Compound & Space group & Case & Theory & Remark & Result & measured \\
\hline
Hf2 Pd1 & I4/mmm & (001) biaxial strain, ε = -0.5% & PBEsol & without LO-TO splitting & highest Γ-point phonon frequency 173 cm⁻¹ & - \\
CsCl-type YTl & Pm-3m & - & PBEsol & - & electron-phonon-coupling-weighted log-average phonon energy 7.6 meV; electron–phonon coupling constant times mean square phonon energy 32 meV² & - \\
C1 S3 Zn1 & R3̄c & - & PBE+D3(BJ) & doubtful: it includes the strain energy of another functional's geometry & ΔHf -0.09 eV per atom & - \\
CaMg2Bi2 & P-3m1 & - & PBE & - & ΔHf -0.56 eV per atom & - \\
KNaPrTaO5 & P4/nmm & - & r²SCAN+rVV10 & - & bulk elastic modulus 86 GPa & - \\
Cl1 Cs1 I4 Sn2 & I4/mcm & - & r2SCAN & - & volumetric mass density 4.72 g/cm3; energy relative to competing phases 35 meV per atom; cohesive energy Ec 2.65 eV per atom & - \\
rock-salt sodium bromide & - & at 1 gigapascals & GW (G0W0 from PBE) & - & calculated lowest direct bandgap 6.711 eV & NaBr (Fm-3m) at ambient pressure: band gap = 7.1 eV \\
InSbS3 & Pnma & - & r²SCAN+rVV10 & - & total magnetic moment per atom 0.00 μB per atom & - \\
Li1 Ni2 Sn1 & Fm3̄m & - & PET-OMAD-S (machine-learned potential) & - & softest optical mode frequency at q = 0 (negative if unstable) 153.9 cm⁻¹ & - \\
GaAs grown at 1000 °C (anion share 0.7) with Zn at a doping level of 10^20.64 cm⁻³ & - & - & VASP (PBEsol) & - & base-10 logarithm of the hole concentration per cm³ 20.64; decimal logarithm of the compensation charge density in cm⁻³ 17.48; base-10 logarithm of the equilibrium solubility in cm⁻³ 20.94; chemical-potential supersaturation -0.226 eV & - \\
Ba1 Be1 Ge2 Te6 & P1 & - & r²SCAN+rVV10 & - & ΔHf -0.53 eV per atom & - \\
LiGeAsTe3 & P3m1 & - & r²SCAN+rVV10 & - & atomic volume 25.7 Å³/atom & - \\